{"compound": "NiSi3Zr3", "space_group": "C2/m, no. 12", "system": "germanium atom occupying a silicon lattice site (Ge_Si) (next to 1 Ni, 1 Si and 7 Zr), x_Ge = 8.33%", "method": "r2SCAN", "density of states within about 0.4 eV of the Fermi energy [states/eV per atom]": 0.464}
{"compound": "SnTi3", "space_group": "Pm-3m, no. 221", "method": "WC", "density of states within about 0.4 eV of the Fermi energy [states/eV per atom]": 1.514}
{"compound": "HfP3Rh6Si", "space_group": "P-6, no. 174", "system": "carbon atom occupying a phosphorus lattice site (C_P), x_C = 11.1%", "method": "HSE06", "density of states within about 0.4 eV of the Fermi energy [states/eV per atom]": 0.304}
{"compound": "monteponite (cadmium(II) oxide)", "system": "strontium atom occupying a cadmium lattice site (Sr_Cd), 1/16 substitution", "method": "r2SCAN", "remark": "doubtful: the average over energy may be far from the value at the Fermi level itself, and can even change the other way", "density of states within about 0.4 eV of the Fermi energy [states/eV per atom]": 0.181}
{"compound": "BN2Ti4", "space_group": "Cmcm, no. 63", "method": "HSEsol", "density of states within about 0.4 eV of the Fermi energy [states/eV per atom]": 0.306}
{"compound": "SrAg2Si2", "space_group": "I4/mmm", "system": "neutral Sr vacancy, 25-atom cell", "method": "rSCAN", "density of states within about 0.4 eV of the Fermi energy [states/eV per atom]": 0.349}
{"compound": "Ag3Te6BrCl2", "space_group": "P1", "system": "at 1.5 GPa", "method": "HSE03", "remark": "doubtful: the average over energy may be far from the value at the Fermi level itself, and can even change the other way", "density of states within about 0.4 eV of the Fermi energy [states/eV per atom]": 0.202}
{"compound": "PbPt6Ta", "space_group": "Amm2, no. 38", "system": "under biaxial strain of -0.5% in the (100) plane", "method": "r2SCAN", "density of states within about 0.4 eV of the Fermi energy [states/eV per atom]": 0.492, "total energy per atom referenced to zero strain [meV per atom]": 0.652, "avg. in-plane stress (+ = tension) [GPa]": -1.242}
{"compound": "CCo2Sc", "space_group": "P6222, no. 180", "system": "neutral vacancy on the cobalt sublattice (V_Co), 36-atom supercell", "method": "GAM", "density of states within about 0.4 eV of the Fermi energy [states/eV per atom]": 0.794}
{"compound": "V2RuPt", "space_group": "Pmmm", "system": "1 + 1 superlattice", "method": "vdW-DF-cx", "density of states within about 0.4 eV of the Fermi energy [states/eV per atom]": 1.184}
{"compound": "O4PdPtRb2", "space_group": "C2, no. 5", "system": "ordered Amm2 structure", "method": "TASK", "density of states within about 0.4 eV of the Fermi energy [states/eV per atom]": 0.690}
{"compound": "Al9CoMoNb", "space_group": "P312, no. 149", "system": "neutral niobium antisite on the aluminum site (Nb_Al) (site 1 of 4), 36-atom supercell", "method": "vdW-DF-C09", "density of states within about 0.4 eV of the Fermi energy [states/eV per atom]": 0.626, "spin polarization near the Fermi level [%]": -0.39, "maximum site-projected spin moment [Bohr magnetons]": 0.249}
{"compound": "ZrSc7Sn4", "space_group": "I-42m", "method": "HSE06", "density of states within about 0.4 eV of the Fermi energy [states/eV per atom]": 0.469}
{"compound": "GaPd2Sc2", "space_group": "Immm, no. 71", "system": "neutral vacancy on the palladium sublattice (V_Pd), 30-atom supercell", "method": "PBEsol", "density of states within about 0.4 eV of the Fermi energy [states/eV per atom]": 0.745}
{"compound": "Sn4S5Te3", "space_group": "P3m1", "system": "+2% uniaxial strain along [1-100]", "method": "HSE06+D3(BJ)", "density of states within about 0.4 eV of the Fermi energy [states/eV per atom]": 0.165}
{"compound": "Fe5Gd3O12 garnet", "method": "PBEsol", "remark": "doubtful: the run may have ended in a false, metastable or unconverged electronic or spin state", "density of states within about 0.4 eV of the Fermi energy [states/eV per atom]": 0.450, "spin polarization near the Fermi level [%]": -87.50, "G_Hill [GPa]": 66.80, "Young's modulus E in the Hill approximation [GPa]": 177.6, "stiffness matrix element C11 [GPa]": 267.3, "stiffness matrix element C12 [GPa]": 125.9, "experimental value": "C11 = 273.1 GPa (garnet, 298 K), C12 = 125 GPa (ultrasonic velocities)"}
{"compound": "Ni2B", "space_group": "P63/mmc", "method": "PBEsol", "density of states within about 0.4 eV of the Fermi energy [states/eV per atom]": 0.599}
{"compound": "MgPtCuIn", "space_group": "F-43m", "system": "Co substituting for Cu, 1 in 8", "method": "r2SCAN", "density of states within about 0.4 eV of the Fermi energy [states/eV per atom]": 0.312, "spin polarization near the Fermi level [%]": -4.04, "total spin magnetic moment of the cell [Bohr magnetons]": 1.642, "maximum site-projected spin moment [Bohr magnetons]": 1.768}
{"compound": "Al2OSc6", "space_group": "Fm-3m, no. 225", "method": "HSE12", "density of states within about 0.4 eV of the Fermi energy [states/eV per atom]": 0.739}
{"compound": "CuPtScSn", "space_group": "F-43m, no. 216", "method": "mBEEF", "density of states within about 0.4 eV of the Fermi energy [states/eV per atom]": 0.319}
{"compound": "MoP4TaW2", "space_group": "P3m1, no. 156", "system": "antimony atom occupying a phosphorus lattice site (Sb_P) (next to 3 Mo and 3 W), 1/16 substitution", "method": "r2SCAN+D3(BJ)-ATM", "density of states within about 0.4 eV of the Fermi energy [states/eV per atom]": 0.401}
{"compound": "Hf3Nb5Ru4", "space_group": "I4/mmm, no. 139", "system": "-2% strain applied along the [001] axis", "method": "LDA", "density of states within about 0.4 eV of the Fermi energy [states/eV per atom]": 0.850}
{"compound": "Ta4W3", "space_group": "R-3m, no. 166", "method": "AM05", "density of states within about 0.4 eV of the Fermi energy [states/eV per atom]": 0.818}
{"compound": "Nb5GaSn2", "space_group": "C2/c", "system": "neutral Sn-on-Ga antisite, 32-atom cell", "method": "r2SCAN", "density of states within about 0.4 eV of the Fermi energy [states/eV per atom]": 0.569}
{"compound": "Au6CaGe2", "space_group": "P4/mmm, no. 123", "system": "zinc atom occupying a gold lattice site (Zn_Au) (12-fold site), 1/24 substitution", "method": "r2SCAN", "density of states within about 0.4 eV of the Fermi energy [states/eV per atom]": 0.295}
{"compound": "Te3Y8", "space_group": "R-3m, no. 166", "system": "at 4 GPa", "method": "r2SCAN", "density of states within about 0.4 eV of the Fermi energy [states/eV per atom]": 0.998}
{"compound": "Ga3PdSc4", "space_group": "P4/mmm, no. 123", "method": "PBEsol", "density of states within about 0.4 eV of the Fermi energy [states/eV per atom]": 0.578}
{"compound": "Bi2IO4Yb", "space_group": "P4/mmm, no. 123", "system": "neutral vacancy on the bismuth sublattice (V_Bi), 32-atom supercell", "method": "r2SCAN", "remark": "doubtful", "density of states within about 0.4 eV of the Fermi energy [states/eV per atom]": 1.323}
{"compound": "Cu3Sr5", "space_group": "Fmmm, no. 69", "method": "r2SCAN", "density of states within about 0.4 eV of the Fermi energy [states/eV per atom]": 0.667}
{"compound": "LaRhScSi2", "space_group": "I-4m2, no. 119", "system": "neutral rhodium antisite on the scandium site (Rh_Sc), 25-atom supercell", "method": "r2SCAN+rVV10", "density of states within about 0.4 eV of the Fermi energy [states/eV per atom]": 0.403}
{"compound": "AgTiZr", "space_group": "Cm, no. 8", "method": "r2SCAN", "density of states within about 0.4 eV of the Fermi energy [states/eV per atom]": 0.763}
{"compound": "CdFeGa5", "space_group": "Ama2, no. 40", "method": "r2SCAN", "density of states within about 0.4 eV of the Fermi energy [states/eV per atom]": 0.368}